Calculated properties

1. Cs2RbGa9 (space group I-4m2): DFT-r2SCAN electron density of states mass 0.48 m_e, effective density of conduction states at 300 K 8.2e+18 per cm³, distance to the next conduction band 0.56 eV, hole mass 0.23 m_e, hole density of states mass 1.7 m_e, effective density of valence states at 300 K 5.6e+19 per cm³
2. CaMn4O8 (space group P-1): r²SCAN+U distance to the next valence band of its spin 1.48 eV
3. CaMg2Au4 (space group Immm): DFT-r2SCAN absorption of a small sphere in water (400 to 700 nm) 23 μm²/μm³, absorption of a small sphere in water (700 to 1350 nm) 4.3 μm²/μm³
4. Rb3AgGe4 (space group Pmmn): DFT-r2SCAN formation energy -0.24 eV per atom
5. TlNiTeO6 (space group P42nm): r²SCAN+U volume 11.9 Å³ per atom
6. Fm-3m Ir(111) on P-3m1 PtS2(0001): r²SCAN+rVV10 shortest distance across 2.28 Å, interface dipole 0.193 eV
7. Ca2CuO2Cl2 (space group I4/mmm): DFT-r2SCAN shear modulus 37.0 GPa, Young's modulus 91.1 GPa, Poisson ratio 0.23, density 3.63 g/cm³, hydrostatic bulk modulus 37.8 GPa, universal anisotropy index 2.9
8. Ir(111) bonded to AlN(11−20) (wurtzite structure): r²SCAN+rVV10 (remark: this method failed its lab check) work of separation 2.29 J/m², work of adhesion (at most twice the metal's surface energy) 2.29 J/m², contact angle 102 degrees
9. Mg5O2(AsO4)2 (space group P-1): r²SCAN+U density 3.54 g/cm³
10. Be2SnSiAs4 (space group I-4), CB electrons: HSE06 + spin-orbit coupling Seebeck coefficient at 300 K (doping 1e+18 per cm³) -355 μV/K, Seebeck coefficient at 300 K (doping 1e+19 per cm³) -173 μV/K, Seebeck coefficient at 300 K (doping 1e+20 per cm³) -64 μV/K, Seebeck coefficient at 300 K (doping 1e+21 per cm³) -41 μV/K
11. tetragonal BaO2, Ba–O exchange defect, charge: 0: DFT-r2SCAN (remark: ends as another defect, in which an exchanged atom lies far from the site that it was given) energy to exchange two nearby atoms 7.89 eV
12. NbRhCu (space group I4mm): DFT-r2SCAN states at the Fermi level 0.80 per eV per atom
13. GdCrO3 (space group Pnma): r²SCAN+U field gradient Vzz (Gd) -13.7 ×10²¹ V/m², field gradient's asymmetry (Gd) 0.01, quadrupole coupling size (Gd) 422 MHz, highest NQR line (Gd) 211 MHz, field gradient Vzz (Cr) 0.66 ×10²¹ V/m², field gradient's asymmetry (Cr) 0.91
14. beta-Ge3N4: DFT-r2SCAN lowest optical phonon at the zone centre (negative if imaginary) 112.7 cm⁻¹, mean electronic relative permittivity 4.773, long-wavelength refractive index (mean over directions) 2.185, birefringence (extraordinary less ordinary index) 0.032; vs measured: Ge3N4 (Fd-3m): refractive index 2.4 (Brillouin scattering combined with laser ultrasonics)
15. ZrTa2C3 (space group Immm): Eliashberg theory (on r²SCAN's linear response, with PBEsol's spin-orbit correction) Sommerfeld coefficient γ in r2SCAN, with any correction for spin-orbit coupling 6.77 mJ/(mol K²), superconducting temperature by anisotropic Eliashberg theory in r2SCAN, with any correction for spin-orbit coupling 6.9 K, electron-phonon coupling λ 0.71, superconducting temperature by isotropic Eliashberg theory 6.7 K, spread of the superconducting gap over the Fermi surface in r2SCAN, with any correction for spin-orbit coupling 28 %, London penetration depth without defects in r2SCAN, with any correction for spin-orbit coupling 38 nm
16. Hf3NbC4 (space group P4/mmm): PET-MAD-S 1.6 (machine-learned potential) lowest optical phonon at the zone centre (negative if imaginary) 101.4 cm⁻¹
17. Ga5PAsSb3 (space group R3m), +1.6% biaxial strain in the (10-10) plane: DFT-r2SCAN energy relative to the unstrained cell 4.860 meV/atom, mean in-plane stress, positive in tension 1.896 GPa
18. Tb3Pt2Ga9 (space group Immm): DFT-r2SCAN shear modulus 60.7 GPa, Young's modulus 151 GPa, Poisson ratio 0.25, density 9.70 g/cm³, hydrostatic bulk modulus 98.9 GPa, universal anisotropy index 0.38
19. Sr2CdCu (space group R3m): vdW-DF-cx density of states within about 0.2 eV of the Fermi level 0.611 states/eV per atom, mean Fermi velocity 5.393 10⁵ m/s, Drude plasma energy (mean over directions) 4.345 eV, Drude plasma energy (in the basal plane) 4.450 eV, Drude plasma energy (along c) 4.128 eV, resistivity times mean free path, ρλ (mean over directions) 17.14 10⁻¹⁶ Ω m²
20. BaSrAl3GaO8 (space group P3): DFT-r2SCAN mean electronic relative permittivity 2.998, long-wavelength refractive index (mean over directions) 1.731, birefringence (extraordinary less ordinary index) -0.036
21. C8H13ClN2O4Pd (space group P21/m): r²SCAN+rVV10 distance to the next valence band 0.00 eV
22. Ba3In2P4 (space group C2/c), substitutional La impurity at the Ba site, site 4e at 0 0.1 0.25: r²SCAN+rVV10 with HSE06 band edges unpaired electrons (charge +1) 0.00, unpaired electrons (charge 0) 1
23. Ba2ZnAs2 (space group P21/c): r²SCAN+rVV10 field gradient Vzz (Zn) -15.5 ×10²¹ V/m², field gradient's asymmetry (Zn) 0.14, quadrupole coupling size (Zn) 45.7 MHz, highest NQR line (Zn) 13.6 MHz
24. V2O3(OH)2 (space group C2/m): r²SCAN+U+rVV10 electron mass (along b) 1.8 m_e, electron mass (at 2° from a) 5.9 m_e, electron mass (at 2° from the normal to the ab plane) 34 m_e